Computed values

Q: What does r²SCAN give for the (10-11) Tl<sub>6</sub>TeO<sub>6</sub> surface in #148 (Tl-terminated, with TlO beneath, from the bulk band edges)?
A: The E<sub>vac</sub> − E<sub>VBM</sub> is 4.87 eV.

Q: What does r²SCAN give for MgTi<sub>4</sub>Pt<sub>5</sub> in #123?
A: The magnetic moment is 0.00 μB/atom.

Task: estimate the r2SCAN+rVV10 result for TlBBr<sub>3</sub> in #14.
Answer: hull distance 20 meV/atom, atomization energy per atom 3.32 eV per atom, ρ 5.59 g/cm^3 and spin-orbit-corrected formation energy per atom -0.662 eV per atom

Q: What does r2SCAN with spin–orbit coupling give for K<sub>3</sub>PbMg<sub>2</sub>Cl<sub>9</sub> in #164?
A: The valence-band spin splitting is 0.00 meV, the valence-band spin-splitting coefficient α is 0.00 eV Å, the Δ<sub>SO</sub> (conduction band) is 1.35 eV, the spin-orbit-induced spin splitting in the conduction band is 0.00 meV and the spin-splitting coefficient α for conduction electrons is 0.00 eV Å.

Experimentally, TaC (Fm-3m) has a volume of 11.04 Å³/atom (diffraction).
Q: What does r²SCAN give for TaC in F-43m?
A: The cell volume per atom is 14.0 Å3/atom.

Q: What does r²SCAN give for tetragonal RbK₂ZnH₅ in #140?
A: The effective hole mass parallel to the ab plane is 2.9 m_e and the c-axis hole mass m<sub>h</sub>,c is 0.91 m_e.

Task: estimate the MGGAC result for KAuS<sub>2</sub> in #47.
Answer: directional harmonic mean hole mass ⟨1/m<sub>h</sub>*⟩⁻¹ 0.867 m_e

Task: estimate the r²SCAN result for BaPt<sub>4</sub>Sn<sub>12</sub> in #204 (remark: metallic, and in good metals electrons carry most of the heat).
Answer: bulk modulus divided by modulus of rigidity 4.49, compressional wave velocity 3.45 km s⁻¹, transverse speed of sound 1.43 km s⁻¹, average sound velocity 1.62 km s⁻¹, T<sub>Debye</sub> 164 K and minimum lattice thermal conductivity κ<sub>min</sub> 0.41 W/m·K